Simulation summary

Ba2O6Rb3Rh (space group C2/m)
functional: r²SCAN
oxygen 2p occupation number per atom: 5.1
DOS-weighted average of E − E_VBM over occupied O 2p states: -2.32 eV

Fe2Pd (space group Fd-3m)
functional: r²SCAN
abs. cross section per particle volume (small sphere in water, 400–700 nm): 11 μm²/μm³
abs. cross section per particle volume (small sphere in water, 700–1350 nm): 5.9 μm²/μm³

crystalline HfLu on amorphous ZrO2 with 4.5 O/nm² between them
functional: r²SCAN
remark: a learned potential made the glass; this method failed its lab check
EWF: 3.294 eV

Cl4MnNaRb (space group P21/m)
functional: r2SCAN+U+rVV10
energy separation to the next valence band of the same spin: 0.27 eV

BaBiGePt2 (space group P21/m), (100) surface, 9.5 Å film
functional: HSE12
calculated Eg: 0.00 eV

Nb5P4Pd4 (space group I4/m)
functional: r²SCAN
compression modulus: 202 GPa

Nd2Fe2O3Se2 (space group I4/mmm)
functional: r²SCAN
energy separation to the next valence band of the same spin: 0.18 eV

MgS–ZnMgS (Zn content 25%) heterointerface on GaAs(001)
functional: HSE06+SOC
conduction band offset (Zn0.25Mg0.75S relative to MgS): -0.159 eV
valence band offset (MgS relative to Zn0.25Mg0.75S): -0.319 eV
calculated band gap of MgS: 4.534 eV
calculated band gap of Zn0.25Mg0.75S: 4.055 eV

I10OsY6 (space group P-1)
functional: r2SCAN+rVV10 shifted to the HSE06 gap
long-wavelength refractive index: 2.61
optical dielectric constant: 6.83
real refractive index (589 nm): 2.76
optical anisotropy Δn in the long-wavelength limit: 0.277
Δn at 589 nm: 0.375
direct-transition absorption onset at α = 1 × 10⁴ cm⁻¹: 0.75 eV

Fddd RuAl2(111) on P-62m CaP(10-10)
functional: r2SCAN+rVV10 with HSE06 band edges
valence band offset (RuAl2 relative to CaP): 0.82 eV
conduction band offset (RuAl2 relative to CaP): 0.39 eV

NpRu6Sc5 (space group Cmmm)
functional: r²SCAN
mass density: 8.87 g/cm3
signed distance to the hull of all other phases (positive above): -42 meV/atom
cohesive energy (E_coh): 5.79 eV/atom
N(EF): 0.51 per eV per atom

Hf4PS5 (space group C2/m)
functional: r²SCAN
abs. cross section per particle volume (small sphere in water, 400–700 nm): 18 μm²/μm³
abs. cross section per particle volume (small sphere in water, 700–1350 nm): 8.6 μm²/μm³

Ag3Al4Ca2Sn (space group P-4m2)
functional: r²SCAN
optical dielectric constant (real part, 633 nm): 3.9
ε″(633 nm): 22

HfNNi2 (space group P4/nmm)
functional: r²SCAN
mass density: 10.89 g/cm3
signed distance to the hull of all other phases (positive above): 462 meV/atom
cohesive energy (E_coh): 5.63 eV/atom
N(EF): 0.69 per eV per atom

O8Ru2Sr (space group R-3)
functional: r²SCAN
compression modulus: 24 GPa

BH2Mn2NaO11Si3 (space group P-1)
functional: r2SCAN+U
main component Vzz of the EFG tensor at Na: -1.12 ×10²¹ V/m²
EFG asymmetry parameter η at the Na site: 0.77
absolute value of the nuclear quadrupole coupling constant of sodium: 2.82 MHz
maximum sodium nuclear quadrupole resonance (NQR) frequency: 1.55 MHz
main component Vzz of the EFG tensor at B: -0.133 ×10²¹ V/m²
EFG asymmetry parameter η at the B site: 0.39

P63/mmc K3Bi (10-11) on an I4/mmm K2HgO2 (101) substrate
functional: r2SCAN+rVV10 with HSE06 band edges
valence band offset (K3Bi relative to K2HgO2): 3.12 eV

CeSi5 (space group Immm)
functional: r²SCAN
reflectance dip wavelength: 450 nm
reflectivity at the dip: 57 %

UAu2 (space group P6/mmm)
functional: r²SCAN
V/N: 20.9 Å³/atom
measured: volume = 20.31 Å³/atom (diffraction)

Sn2SrZn2 (space group P21/m), (100) surface, outermost layer Zn, subsurface SrZnSn
functional: r²SCAN
displacement of surface zinc atoms away from the middle of the slab: -0.34 angstrom

Ti3O (space group R32)
functional: r²SCAN
calculated Eg: 0.00 eV

BaCaCdSb2 (space group Cmc21)
functional: r2SCAN+rVV10
density of states effective mass for electrons: 0.46 mₑ
effective DOS Nc (T = 300 K): 7.9e+18 cm^-3
energy difference between the first and second conduction bands: 0.98 eV
mh: 0.32 mₑ
valence band DOS mass: 0.39 mₑ
effective density of states in the valence band at 300 K: 6.1e+18 cm^-3

ordered HgTe0.2S0.8 (space group P3m1)
functional: r2SCAN+rVV10
mass density: 7.66 g/cm3

Cmc21 Ge2ON2 (110) on a R-3m AgScO2 (0001) substrate
functional: r2SCAN+rVV10 with HSE06 band edges
valence band offset (Ge2ON2 relative to AgScO2): -1.71 eV
conduction band offset (Ge2ON2 relative to AgScO2): -0.78 eV

CuTa2S6 (space group C2/m)
functional: r2SCAN+rVV10
absolute value of the nuclear quadrupole coupling constant of tantalum: 1233 MHz
maximum tantalum nuclear quadrupole resonance (NQR) frequency: 257 MHz

Co6NbV (space group R3m)
functional: r²SCAN
ΔEf: -0.02 eV/atom

Br6RbTl5 (space group C2/m)
functional: HSE
calculated Eg (direct): 3.25 eV
calculated band gap including spin-orbit coupling: 2.98 eV
calculated direct band gap with SOC: 2.98 eV

BiO4W (space group P21)
functional: r2SCAN+U
modulus of rigidity: 65 GPa
Young's modulus (Y): 167 GPa

La3Rh2CuIn3 (space group P-62m)
functional: r²SCAN
V/N: 23.1 Å³/atom

La2O5Zn2 (space group Pnma)
functional: r²SCAN
mass density: 6.49 g/cm3
signed distance to the hull of all other phases (positive above): 52 meV/atom
cohesive energy (E_coh): 5.50 eV/atom

Cm B4C (010) on an Ibam SiSe2 (100) substrate
functional: r2SCAN+rVV10 with HSE06 band edges
valence band offset (B4C relative to SiSe2): 0.51 eV
conduction band offset (B4C relative to SiSe2): 1.64 eV

AlGaMgSe2Te2 (space group C2)
functional: r2SCAN+rVV10 and r2SCAN
conduction-band Fröhlich electron–phonon coupling constant: 0.549
polaron binding energy for electrons: 18 meV
electron polaron effective mass: 0.34 mₑ
hole Fröhlich parameter αh: 0.834
stabilisation energy of the hole polaron: 27 meV